DFT results

compound, symmetry, system, functional, atomic volume [A^3/atom], experiment
intermetallic HfPtGa₅, P4/mmm, -, r2SCAN meta-GGA, 17.2, -
Nowotny–Juza LiZnAs, -, -, PET-OMat-S (machine-learned potential), 17.7, -
defect chalcopyrite HgAl₂S₄, -, -, DFT (PBE), 23.4, volume = 22.07 Å³/atom (diffraction)
cesium gold oxide CsAu₃O₄, C2/m, -, r2SCAN meta-GGA, 22.5, -
cadmium zinc oxide CdZn₂O₃, Cm, +3.6% biaxial strain in the (001) plane, PET-OMat-S (machine-learned potential), 14.4, -
intermetallic Tm₂Cd₅Zn₂, C2/m, -, r2SCAN meta-GGA, 20.6, -
TaW₄CN₄, P6̄m2, -, PET-OMAD-S (machine-learned potential), 10.3, -
thallium silver magnesium chloride TlAgMgCl₆, P312, -, optB86b-vdW, 24.6, -